Computed values

MgCdHgZnS$_{4}$ (Pm)
functional: evGW0@r2SCAN
calculated bandgap: 2.49 eV

KRaVS$_{4}$ (P2$_{1}$/m)
functional: HSE06 hybrid DFT
calculated bandgap: 2.53 eV

Y$_{4}$Ga$_{2}$O$_{9}$ (P2$_{1}$/c)
functional: HSE06 hybrid DFT
calculated bandgap: 5.36 eV

Cs2Ac2NpSe6 (C2/m)
functional: HSE06 hybrid DFT
calculated bandgap: 2.49 eV

W$_{2}$Ti$_{2}$S$_{7}$Se (P3m1), (0001) biaxial strain, ε$_{∥}$ = +3%, ε$_{⊥}$ = 0
functional: HSEsol
calculated bandgap: 0.00 eV

YPdCuSn (F-43m)
functional: HSE06 hybrid DFT
calculated bandgap: 0.00 eV

blue gold (AuIn$_{2}$), +1.5% axial strain in the [111] direction
functional: HSE06 hybrid DFT
calculated bandgap: 0.00 eV
measured: unstrained AuIn2 (Fm-3m): band gap 0 eV (a metal, no gap)

Fe$_{10}$OF$_{19}$ (P1)
functional: HSE06 hybrid DFT
calculated bandgap: 1.84 eV

S1 Sb4 Se1 Te4 (#8)
functional: r2SCAN+rVV10
calculated bandgap: 0.50 eV

Mn$_{2}$Ge (P6$_{3}$/mmc), -2% axial strain in the [0001] direction
functional: GGA-PBEsol
calculated bandgap: 0.00 eV

K$_{3}$Ge(OH)S$_{3}$·H$_{2}$O (P$\bar{1}$)
functional: r2SCAN meta-GGA
calculated bandgap: 3.63 eV
measured: band gap 3.7 eV (triclinic)

Ba$_{2}$SrNpS$_{6}$ (P2$_{1}$/c)
functional: HSE06 hybrid DFT
calculated bandgap: 1.73 eV